{"formula": "Li2SbAsS4", "sg": "Imma, orthorhombic", "case": "121Sb Mössbauer spectroscopy", "xc": "DFT (r2SCAN)", "isomer shift against InSb (Sb) [mm/s]": -9.14, "quadrupole coupling (Sb) [mm/s]": 0.79, "field gradient Vzz (Sb) [×10²¹ V/m²]": -1.80, "field gradient's asymmetry (Sb)": 0.26}
{"formula": "MoNiPt6", "sg": "C2/m, monoclinic", "xc": "DFT (r2SCAN)", "site moments (Mo) [μB]": 0.04, "site moments (Ni) [μB]": 1.01}
{"formula": "Cd7(HPO4)2(PO4)2(SeO3)2", "sg": "P2_1/c, monoclinic", "xc": "DFT (r2SCAN)", "volume [Å³/atom]": 13.2, "measured": "volume 13.00 Å³/atom (293 K, diffraction)"}
{"formula": "V3W2Mo3", "sg": "Immm, orthorhombic", "xc": "DFT (r2SCAN)", "volume [Å³/atom]": 14.8}
{"formula": "ScAuGa2", "sg": "P4/mmm, tetragonal", "xc": "DFT (r2SCAN)", "elastic constant (C11) [GPa]": 160, "elastic constant (C12) [GPa]": 81.0, "elastic constant (C13) [GPa]": 69.8, "elastic constant (C33) [GPa]": 163, "elastic constant (C44) [GPa]": 52.8, "elastic constant (C66) [GPa]": 54.5}
{"formula": "orthorhombic perovskite NdRhO3", "case": "for T = 600 K", "xc": "DFT (r2SCAN)", "frequency below which heat is carried in 100 nm grains (50%) [cm-1]": 82, "frequency below which heat is carried in 100 nm grains (90%) [cm-1]": 247}
{"formula": "ZnSeO3·H2O", "sg": "P2_1/c, monoclinic", "xc": "r2SCAN+rVV10", "hole mass (along b) [m_e]": 1.9, "hole mass (normal to the bc plane) [m_e]": 2.2, "hole mass (along c) [m_e]": 7.9}
{"formula": "wurtsalt ZnZrN2", "xc": "DFT (r2SCAN)", "shear modulus [GPa]": 89, "Young's modulus [GPa]": 231}
{"formula": "CaGd4ON4", "sg": "I4/m", "xc": "DFT (r2SCAN)", "shear modulus [GPa]": 104, "Young's modulus [GPa]": 251}
{"formula": "CuPdSbS3", "sg": "P2_12_12_1, orthorhombic", "case": "palladium vacancy, at the allowed chemical potentials that minimize its formation energy", "xc": "r2SCAN with HSE06 band edges", "formation energy with Fermi level at valence band top (charge +2) [eV]": 1.42, "formation energy with Fermi level at valence band top (charge 0) [eV]": 1.50, "formation energy with Fermi level at valence band top (charge -2) [eV]": 2.39}
{"formula": "USn4Se7", "sg": "Cm, monoclinic", "xc": "r2SCAN+rVV10", "formation energy [eV/atom]": -0.68}
{"formula": "C8H16N4S2", "sg": "P-1, triclinic", "xc": "hybrid DFT (HSE06)", "theoretical band gap [eV]": 2.57}
{"formula": "CeO", "sg": "Fm-3m", "xc": "r2SCAN+U", "elastic constant (C11) [GPa]": 274, "elastic constant (C12) [GPa]": 60.5, "elastic constant (C44) [GPa]": 52.7}
{"formula": "Ba2Si5N8", "sg": "Pmn21", "case": "at 600 K", "xc": "DFT (r2SCAN)", "cubic forces at classical thermal displacements percent of harmonic": 17, "four phonon percent of heat carrying phonons scattering": 8, "tunnelling percent of conductivity": 15}
{"formula": "WTe3", "sg": "P2_1/c, monoclinic", "xc": "r2SCAN+rVV10", "formation energy [eV/atom]": -0.01}
{"formula": "Ni3PtGe2", "sg": "P4mm", "xc": "DFT (r2SCAN)", "elastic constant (C11) [GPa]": 240, "elastic constant (C12) [GPa]": 164, "elastic constant (C13) [GPa]": 150, "elastic constant (C33) [GPa]": 334, "elastic constant (C44) [GPa]": 12.2, "elastic constant (C66) [GPa]": 72.4}